CuHg$_2$BSe$_4$ in I-4, no. 82 was studied in r²SCAN (remark: without scattering by electrons), where its phononic thermal conductivity κ$_{ph}$ parallel to the crystallographic a axis at room temperature from the BTE at the r2SCAN level equals 0.69 W m-1 K-1, its lattice contribution to the thermal conductivity along b at room temperature (Boltzmann transport, r2SCAN meta-GGA) equals 0.69 W m-1 K-1, its lattice thermal conductivity along the c axis at room temperature (BTE, r2SCAN) equals 0.59 W m-1 K-1, its isotopically pure average lattice thermal conductivity at room temperature (r2SCAN, BTE) equals 0.67 W m-1 K-1 and its r2SCAN Boltzmann-transport lattice thermal conductivity κ$_l$ along the best-conducting direction at room temperature equals 0.69 W m-1 K-1.
Within r2SCAN+rVV10 with HSE06 band edges, Ba on In's site in Ba3In2P4 in C2/c (in the growth that favours it most) is found to have an energy of formation for net charge +1 with the electron chemical potential at the VBM of 1.54 eV and an energy of formation for net charge -1 with the electron chemical potential at the VBM of 2.83 eV.
Within BSE on r2SCAN, C$_2$O$_2$F$_6$ in C2, no. 5 is found to have an oxygen K-edge XANES linear dichroic signal of 18.07 Mb and a BSE core-exciton binding energy of the first O K-edge peak of 8.1 eV.
Within r2SCAN+rVV10, Rb$_4$Au$_2$IBr in P2/m, no. 10 is found to have an electron effective mass m* of 0.56 m_0.
Within r2SCAN+rVV10, cubic InP(110) with a cubic SrS(100) overlayer, coincidence cell 2 is found to have a work of interfacial separation of 0.371 J m⁻², a minimum atom–atom distance between film and substrate of 2.72 angstrom and an interface dipole barrier of -0.941 eV.
SrGeOSe$_2$ in P2$_1$2$_1$2$_1$, no. 19 was studied in HSE, where its calculated E$_g$ equals 3.44 eV. Experimentally, SrGeOSe2 (P212121) has a band gap of 3.16 eV (UV-vis diffuse reflectance).
ErHAt$_2$ in P6$_3$/mmc, no. 194 was studied in HSE06+D3(BJ) (remark: doubtful), where its calculated E$_g$ equals 2.46 eV.
Within r2SCAN with HSE06 band edges, Se vacancy in RhPSe in P213 (in the growth that favours it most) (remark: further charges may be stable) is found to have an energy of formation for net charge +2 with the electron chemical potential at the VBM of 1.70 eV, an energy of formation for net charge +1 with the electron chemical potential at the VBM of 2.27 eV, an energy of formation for net charge 0 with the electron chemical potential at the VBM of 3.02 eV and an energy of formation for net charge -1 with the electron chemical potential at the VBM of 4.51 eV.